{"compound": "Y6CoSb2", "space_group": "P-62m, No. 189", "method": "r2SCAN+rVV10", "mean Bader basin volume (Y) [Å³]": 20.2, "mean Bader basin volume (Co) [Å³]": 36.6, "mean Bader basin volume (Sb) [Å³]": 41.8}
{"compound": "Sc4AgGa2Al", "space_group": "R-3m", "method": "r2SCAN", "shear modulus [GPa]": 35.5, "Young's modulus [GPa]": 93.5, "Poisson ratio": 0.32, "density [g/cm³]": 4.91, "hydrostatic bulk modulus [GPa]": 85.0, "universal anisotropy index": 5.2}
{"compound": "Ca4GeP4", "space_group": "P42/nmc", "system": "P vacancy, in the growth that favours it most", "method": "r2SCAN with HSE06 band edges", "remark": "further charges may be stable", "formation energy with Fermi level in mid gap [eV]": 0.51}
{"compound": "ordered Rb0.5K0.5VO3", "space_group": "C2/c, No. 15", "method": "r2SCAN shifted to the HSE06 gap", "refractive index at 589 nm (at 8° from c)": 1.75, "refractive index at 589 nm (along b)": 1.86, "refractive index at 589 nm (nearly perpendicular to the bc plane)": 1.91}
{"compound": "SrPb4Se4S", "space_group": "Immm, No. 71", "method": "MACE-MPA-0 (machine-learned potential)", "shear modulus (Hill average) [GPa]": 22.65, "Young's modulus (Hill average) [GPa]": 58.12, "highest zone-centre vibration of the computed cell [cm⁻¹]": 209.1, "energy of mixing from SrPb4Se5 and SrPb4S5 in the Immm structure [meV/atom]": -0.607, "Poisson's ratio (Hill average)": 0.283, "longitudinal speed of sound in a polycrystal [km/s]": 3.262}
{"compound": "Ba2GaSn3", "space_group": "Cm, No. 8", "method": "r2SCAN", "colour CIELAB (L*)": 73, "colour CIELAB (a*)": -1, "colour CIELAB (b*)": -3, "colour CIELAB (C*)": 3}
{"compound": "SrO2", "space_group": "Cmcm, No. 63", "system": "-2% uniaxial strain parallel to [100]", "method": "r2SCAN", "calculated band gap [eV]": 3.0}
{"compound": "Pt2RhGa", "space_group": "P4/mmm", "method": "r2SCAN", "unscreened plasma energy of free electrons [eV]": 5.67, "least unscreened plasma energy over polarisations [eV]": 5.11, "lowest plasmon [eV]": 21.30, "sunlight absorbed by an opaque piece [%]": 38, "daylight through a 10 nm film [%]": 16, "width of hyperbolic range [eV]": 0.00}
{"compound": "ScMgRhIr", "space_group": "F-43m", "method": "r2SCAN", "states at Fermi level with spin-orbit coupling [per eV per atom]": 0.40, "cohesive energy with spin-orbit coupling [eV/atom]": 5.13}
{"compound": "ordered GeTe0.25Se0.75", "space_group": "Pmn2_1, No. 31", "system": "mobile electrons", "method": "HSE06 + spin-orbit coupling", "highest power factor over relaxation time (300 K) [×10¹⁰ W/(m K² s)]": 12, "highest power factor over relaxation time (600 K) [×10¹⁰ W/(m K² s)]": 44, "highest power factor over relaxation time (900 K) [×10¹⁰ W/(m K² s)]": 86}
{"compound": "Y2MgNi2", "space_group": "Immm, No. 71", "method": "r2SCAN", "field gradient Vzz (Ni) [×10²¹ V/m²]": 2.90, "field gradient's asymmetry (Ni)": 0.58, "quadrupole coupling size (Ni) [MHz]": 11.4, "highest NQR line (Ni) [MHz]": 5.98}
{"compound": "AcZnPO (100) surface", "space_group": "P4/nmm, No. 129", "system": "film thickness 10.2 Å", "method": "r2SCAN", "surface ionization energy [eV]": 3.9}
{"compound": "Ca(XeF2)4(AsF6)2", "space_group": "P2_1, No. 4", "method": "r2SCAN+rVV10", "electron effective mass [m_e]": 2.40}
{"compound": "NiTe", "space_group": "R3m", "method": "mTASK", "calculated band gap [eV]": 0.0}
{"compound": "Ba2CuRuO6", "space_group": "I4/mmm, No. 139", "method": "r2SCAN", "magnetic moment [μB/atom]": 0.0}
{"compound": "MgPTe3", "space_group": "R-3", "method": "r2SCAN+rVV10 shifted to the HSE06 gap", "calculated onset above band gap [eV]": 0.21, "onset of direct absorption at 10 per μm [eV]": 2.35, "direct absorption at 589 nm [per μm]": 1.9, "efficiency of an ideal solar cell 0.5 μm thick by direct absorption [%]": 21.5}
{"compound": "CH6Cl6N3Sb", "space_group": "P21/c", "method": "r2SCAN+rVV10", "field gradient Vzz (C) [×10²¹ V/m²]": 2.64, "field gradient's asymmetry (C)": 0.04}
{"compound": "CrO3", "space_group": "Ama2, No. 40", "system": "vacant Cr site", "method": "r2SCAN+rVV10 with HSE06 band edges", "transition level above valence band (+1/0) [eV]": 1.18, "transition level below conduction band (+1/0) [eV]": 2.23, "transition level above valence band (0/-1) [eV]": 2.25, "transition level below conduction band (0/-1) [eV]": 1.16, "transition level above valence band (-1/-2) [eV]": 2.77, "transition level below conduction band (-1/-2) [eV]": 0.64}
{"compound": "Ta3SBr7", "space_group": "Cm, No. 8", "system": "Te substituting for Br, at (0.44, 0, 0.27), Wyckoff 2a", "method": "r2SCAN+rVV10 with HSE06 band edges", "zero phonon line (hole capture at charge -1) [eV]": 0.93, "relaxation energy (hole capture at charge -1) [eV]": 0.19, "mean phonon energy (hole capture at charge -1) [meV]": 26, "lower bound on the Huang Rhys factor (hole capture at charge -1)": 7.2, "classical barrier to nonradiative capture (hole capture at charge -1) [eV]": 0.72, "emission peak if radiative (hole capture at charge -1) [eV]": 0.74}
{"compound": "Mo4IrRh3", "space_group": "I4/mmm, No. 139", "method": "RPA@r2SCAN", "energy of mixing from MoIr and MoRh in the P4/mmm structure [meV/atom]": -25.39}
{"compound": "La2O2Se", "space_group": "P6_3/mmc, No. 194", "method": "r2SCAN", "bulk over shear modulus": 2.04, "longitudinal sound speed [km/s]": 5.12, "transverse sound speed [km/s]": 2.79, "mean sound speed [km/s]": 3.11, "Debye temperature [K]": 336, "minimum lattice thermal conductivity [W/(m K)]": 0.78}
{"compound": "BeSiN2 (100) with a MnPt (101) overlayer", "method": "r2SCAN+rVV10", "shortest distance across [Å]": 1.96, "interface dipole [eV]": -0.03}
{"compound": "C8H24O4P2S", "space_group": "P4_2/nmc, No. 137", "method": "r2SCAN+rVV10 shifted to the HSE06 gap", "onset of direct absorption at 1 per μm [eV]": 5.84, "calculated onset above band gap [eV]": 0.04, "onset of direct absorption at 10 per μm [eV]": 7.98, "direct absorption at 589 nm [per μm]": 0.00, "efficiency of an ideal solar cell 0.5 μm thick by direct absorption [%]": 0.0}
{"compound": "Al2O3", "space_group": "C2/m", "method": "rigid-ion Morse (force field)", "volume [Å³/atom]": 9, "measured": "Al2O3 (R-3c): volume = 8.49 Å³/atom (298 K, diffraction)"}